First-principles data

HSE06 hybrid DFT gives F_i in amorphous Y40O60 (site average) (remark: this method missed its lab check; a learned potential made the glass; only 3 of 6 sites gave a value) a 0 → -1 charge transition level above the valence band top, atoms fixed in the relaxed structure of charge state 0 of 3.02 eV and an EC − Et, vertical transition 0 → -1 of 2.20 eV. r2SCAN meta-GGA gives tetragonal ZrSe (space group P4/nmm) a D(E) averaged from about 0.2 eV below to about 0.2 eV above EF of 0.648 states/eV per atom and a mean magnitude of the group velocity on the Fermi surface of 3.077 10⁵ m/s. r2SCAN meta-GGA predicts that tetragonal Y2RhIr3Si4 (space group P-4m2) has an imaginary part of the dielectric constant due to interband transitions at 3 eV of 10 and an imaginary part of the dielectric constant due to interband transitions at 5 eV of 8.0. r²SCAN+rVV10 shifted to the HSE06 gap gives Na2ZrCl6 (space group R-3) an index of refraction at 589 nm for light polarized perpendicular to the c-axis of 1.81 and a refractive index nc at 589 nm of 1.80. HSE06 hybrid DFT predicts that double perovskite Ba2ZnWO6 (based on the r2SCAN crystal structure) has a calculated energy band gap of 4.5 eV. r²SCAN+rVV10 predicts that NiAl(110) on Ta2O5(110) (B-type pentoxide structure) (remark: this method failed its lab check) has a work of separation W_sep of 0.98 J/m^2, a work of adhesion (capped at twice the metal surface energy) of 0.98 J/m^2 and a wetting angle θ of 121 deg. r2SCAN meta-GGA gives the Si 2p level in benitoite-type BaSi4O9 (reference: silicon, in space group 227) a BE relative to the VBM of 100.42 eV, a BE shift of 1.63 eV, an initial-state BE shift of -0.75 eV and a relaxation contribution to the binding energy shift of 2.38 eV. r²SCANh predicts that rhombohedral Ba12Sr4PbTi15O48 (space group R3m) has a bandgap calculated with spin–orbit coupling (SOC) of 3.65 eV, a density ρ of 5.98 g/cc and a formation energy with respect to competing phases of 10 meV/atom. r2SCAN meta-GGA gives Ta2Sb4O11 (space group P-1) a volume per atom of 15 Å^3/atom. r2SCAN meta-GGA predicts that BeB2O4 (space group R-3) has a calculated smallest direct gap of 8.28 eV. r2SCAN meta-GGA predicts that monoclinic Na3Np2TcN6 (space group C2/m) has an unsigned on-site spin magnetic moment (Np, w/ SOC) of 1.44 μB and an unsigned on-site spin magnetic moment (Tc, w/ SOC) of 1.37 μB. r2SCAN meta-GGA gives tetragonal Ti3CuGa2 (space group P4/mmm) a Ti 3d electron count per atom (filled states) of 3.0, an occupied Ti 3d band centre relative to EF of -1.58 eV, a Cu 3d electron count per atom (filled states) of 9.6, an occupied Cu 3d band centre relative to EF of -3.38 eV, a Ga 4s electron count per atom (filled states) of 1.1 and an occupied Ga 4s band centre relative to EF of -6.98 eV. r2SCAN meta-GGA predicts that monoclinic Ge4Sn (space group C2/m) has a density ρ of 5.407 g/cc, a mean distance to the closest neighbouring atom of 2.490 Å, an a of 21.51 Å, a b of 4.140 Å, a c-axis length of 5.866 Å and a lattice parameter β (conventional cell) of 105.7 deg. HSE06 hybrid DFT predicts that RbPu3Br8 (space group Pm-3m) has a calculated spin-resolved band gap (one channel) of 5.02 eV. r2SCAN meta-GGA predicts that hexagonal Hf3Au2In3 (space group P-62m) has a density of electronic states at εF of 0.56 per eV per atom. r²SCAN+rVV10 predicts that monoclinic Hg2PCl2 (space group C2/m) has a conduction-band effective mass at 13° from the c axis of 0.31 m₀, a me* along b of 0.36 m₀ and a CB effective mass me* at 13° from the a* direction of 0.39 m₀. r²SCAN+rVV10 gives I41md NbAs(101) on P63cm YInO3(11-20) (remark: this method failed a lab check: work of separation) a work of separation W_sep of 1.80 J/m^2. DFT (PBEsol) predicts that HfPtSi (space group F-43m) has a volume per atom of 18 Å^3/atom. Measurements on HfPtSi (Pnma) find a volume of 15.91 Å³/atom (diffraction). r²SCAN with HSE06 band edges gives La_Hg in trigonal MgHgS2 (space group P3m1) (growth conditions most conducive to defect formation) a ΔHf (EF = E_VBM + Eg/2) of 0.87 eV. r2SCAN meta-GGA predicts that the (100) surface of CaTiGeO5 (space group C2/c) (ending in O over O and CaTiGeO, from the bulk band edges) has a surface ionization energy of 7.3 eV. r2SCAN meta-GGA predicts that orthorhombic Ba2Eu2ZnPtO8 (space group Pnma) has a calculated smallest direct gap of 0.28 eV and a bandgap calculated with spin–orbit coupling (SOC) of 0.22 eV. r²SCAN+D3(BJ) predicts that triclinic H3BOF4 (space group P-1) (at 1.5 GPa) has a volume per atom of 8 Å^3/atom. When H3BOF4 (P-1) at ambient pressure is measured, the volume is 9.84 Å³/atom (diffraction). TASK predicts that monoclinic Mg2CdI6 (space group C2/m) has a conduction-band effective mass of 1.38 m₀. r2SCAN meta-GGA gives tetragonal Mo2RuNi (space group I4/mmm) a D(E) averaged from about 0.2 eV below to about 0.2 eV above EF of 0.502 states/eV per atom, a mean magnitude of the group velocity on the Fermi surface of 6.639 10⁵ m/s, a direction-averaged ωp of 6.837 eV, a Drude plasma frequency for light polarized in the basal plane of 7.221 eV, a ħω_p,c of 5.995 eV and a ρ0λ averaged over transport directions of 7.795 10⁻¹⁶ Ω m².